First-principles data

| formula | symmetry | case | functional | cell volume per atom [Å³ per atom] | expt. |
|---|---|---|---|---|---|
| NiMn2FeO6 | R3 | - | r2SCAN | 9.6 | - |
| Mg2ZnPb2 | P2/c, no. 13 | - | r2SCAN | 25.6 | - |
| Cs2Ba2SnTe | Pmc21 | no spin | r2SCAN | 50.1 | - |
| Cs2P4O11 | C2 | - | r2SCAN | 18.4 | - |
| Y2TiSiO7 | Cm, no. 8 | - | r2SCAN | 13.9 | - |
| dilithium manganese silicate | Cmc21, no. 36 | - | r²SCAN+U | 10.6 | Li2MnSiO4 (Pmn21): volume 10.52 Å³/atom (295 K, diffraction) |
| EuMg2SbO6 | R3, no. 146 | - | r2SCAN | 11.9 | - |
| hematite (diiron trioxide) | - | - | HSE06 | 10.0 | volume 10.06 Å³/atom (diffraction) |
| zinc telluride | F-43m, no. 216 | - | r2SCAN | 28.6 | volume 28.22 Å³/atom (diffraction) |
| Ba2(OH)4·3H2O | Pm, no. 6 | - | r²SCAN+rVV10 | 9.7 | - |
| silver tetrachlorogallate | C2/m, no. 12 | - | PBE+D3(BJ) | 23.0 | - |
| LiAtCl6 | R-3, no. 148 | - | r²SCAN+rVV10 | 25.0 | - |
| HfW2Te4S2 | Pm, no. 6 | - | r2SCAN | 26.5 | - |
| L12 LaTl3 | Pm-3m, no. 221 | - | PET-OMAD-S (machine-learned potential) | 27.7 | - |
| PbSnS2 | P4/mmm, no. 123 | - | r²SCAN+rVV10 | 25.2 | - |
| RbBaFe2O3N | P-1, no. 2 | - | r2SCAN | 16.6 | - |
| monoclinic TiO | C2/m | no spin | r²SCAN+U | 10.8 | TiO (C2/m): volume 10.80 Å³/atom (diffraction) |
| KPdTlP2 | P21/m | - | r²SCAN+rVV10 | 25.0 | - |
| L21 HfPd2Al | - | - | PET-OMAD-S (machine-learned potential) | 16.0 | - |
| 1T-HfSe2 | P-3m1 | - | r2SCAN | 26.6 | - |
| CaTiFe4P4 | P4/mmm, no. 123 | - | r²SCAN+rVV10 | 12.8 | - |
| NbVS4Br4 | C2, no. 5 | - | r²SCAN+rVV10 | 23.6 | - |
| IrAu | Pm-3m, no. 221 | - | r2SCAN | 16.0 | - |
| AgInAl4Se8 | C2 | - | HSEsol | 24.9 | - |
| gallium(III) phosphate | I-4, no. 82 | - | r²SCAN0 | 15.0 | GaPO4 (P3121): volume 12.74 Å³/atom (293 K, diffraction) |
| ordered GaSe0.5S0.5 | R3m, no. 160 | - | rev-vdW-DF2 | 23.3 | - |
| AlB3N4 | P-43m, no. 215 | - | PET-OMat-S (machine-learned potential) | 7.1 | - |
| Li3Sb | Fm-3m | -0.8% uniaxial strain along [110] | PBEsol+D3 | 16.5 | unstrained Li3Sb (Fm-3m): volume 17.64 Å³/atom (diffraction) |
| hexagonal dilithium peroxide | - | at 1.5 GPa | PBEsol | 7.8 | LiO (P63/mmc) at ambient pressure: volume 8.47 Å³/atom (diffraction) |
| Ge3Sb2Te5I2 | P-3m1, no. 164 | - | r²SCAN+D4 | 31.8 | - |
| Tl3AsTe3 | P1 | - | r²SCAN+rVV10 | 33.9 | - |
| CaAg6O8 | Fm-3m, no. 225 | - | r2SCAN | 16.2 | - |